{"formula": "S2O3Br3Cl", "sg": "P-1", "xc": "r2SCAN+D4", "theoretical bandgap [eV]": 2.61}
{"formula": "Ag2TeS3", "sg": "P6_3cm", "xc": "r2SCAN+rVV10", "ΔEf [eV per atom]": -0.03}
{"formula": "Hf2SiO6", "sg": "P-1", "case": "NSP calculation", "xc": "DFT (PBE)", "density [g cm⁻³]": 7.98, "cohesive energy Ec [eV per atom]": 7.16}
{"formula": "RbMgSF", "sg": "I-4m2", "xc": "hybrid DFT (HSE06)", "theoretical minimum direct energy gap [eV]": 3.71}
{"formula": "Cs2Pd3Te4", "sg": "Fmmm", "xc": "DFT (r2SCAN)", "density [g cm⁻³]": 5.85, "cohesive energy Ec [eV per atom]": 3.30}
{"formula": "cubic ZnTe", "case": "(001) biaxial strain, ε = -1%", "xc": "DFT (PBEsol)", "V/N [Å3/atom]": 27.5, "measured": "unstrained ZnTe (F-43m): volume 28.08 Å³/atom (diffraction)"}
{"formula": "InSnBr3", "sg": "Cmcm", "xc": "r2SCAN+rVV10", "density [g cm⁻³]": 4.81, "E_compound − E_competing phases [meV atom⁻¹]": 30, "cohesive energy Ec [eV per atom]": 2.89}
{"formula": "RbBiTi2O6", "sg": "Amm2", "xc": "DFT (r2SCAN)", "remark": "without LO-TO splitting", "highest optical phonon frequency at Γ [cm-1]": 850}
{"formula": "MgGeO2", "sg": "R-3m", "xc": "TASK", "average electron effective mass [m0]": 0.53}
{"formula": "ScAl2N3", "sg": "I-4m2", "case": "-1.5% [110] uniaxial strain", "xc": "SevenNet-0 (machine-learned potential)", "strain energy per atom [meV atom⁻¹]": 0.923, "uniaxial normal stress (compression negative) [GPa]": -1.596}
{"formula": "K2CuBr4", "sg": "P4/mmm", "case": "constrained to the K2PdBr4 lattice", "xc": "DFT-LDA", "magnetization M [μB/atom]": 0.00}
{"formula": "hexagonal ZrP", "xc": "DFT (PBEsol)", "room-temperature resistivity [μΩ cm]": 24.7}
{"formula": "Na7LiGe2O8", "sg": "P1", "xc": "DFT (r2SCAN)", "density [g cm⁻³]": 3.14, "E_compound − E_competing phases [meV atom⁻¹]": 21, "cohesive energy Ec [eV per atom]": 4.09}
{"formula": "zinc-blende CuCl", "sg": "F-43m", "case": "Br substituting for Cl, 1 in 16", "xc": "PET-MAD-S 1.6 (machine-learned potential)", "ΔE_sub [eV]": 0.28}
{"formula": "Ba2BeAs2", "sg": "Cmce", "xc": "DFT (r2SCAN)", "magnetization M [μB/atom]": 0.00}
{"formula": "tetragonal GdOBr", "xc": "DFT (PBE)", "V/N [Å3/atom]": 23.8}
{"formula": "BaBeTiO4", "sg": "P3", "xc": "DFT (r2SCAN)", "magnetization M [μB/atom]": 0.00}
{"formula": "Zn3HgS4", "sg": "P-43m", "xc": "DFT (PBEsol)", "transverse sound velocity vt of the polycrystalline aggregate [km/s]": 2.281, "Debye temperature from elastic wave velocities [K]": 278.1}
{"formula": "Ga2SO2(SO4)2F2", "sg": "C2", "xc": "r2SCAN+rVV10", "magnetization M [μB/atom]": 0.00}
{"formula": "HfTi3CN3", "sg": "Pm-3m", "xc": "DFT (r2SCAN)", "density [g cm⁻³]": 7.62, "E_compound − E_competing phases [meV atom⁻¹]": 38, "cohesive energy Ec [eV per atom]": 7.01, "DOS at EF [per eV per atom]": 0.36}
{"formula": "RbLuF4", "sg": "R-3m", "xc": "DFT (r2SCAN)", "V/N [Å3/atom]": 16.5}
{"formula": "wurtzite InN", "sg": "P63mc", "case": "at 1.5 GPa", "xc": "DFT (PBEsol)", "ΔV/V [%]": -1.062}
{"formula": "Ca2SbCl", "sg": "R-3m", "xc": "r2SCAN+rVV10", "magnetization M [μB/atom]": 0.00}
{"formula": "SrMgHF3", "sg": "Cmc21", "xc": "the Bethe-Salpeter equation (on r2SCAN's bands)", "BSE binding energy of the lowest singlet exciton [eV]": 1.746, "E(first bright exciton) − E(S1) [meV]": 0.000, "total oscillator strength per unit volume of the lowest-energy bright exciton [per nm³]": 3.51, "f_osc (first bright exciton, optimal polarization) [per nm³]": 10.5, "singlet–triplet energy gap ΔEST [meV]": 707.5}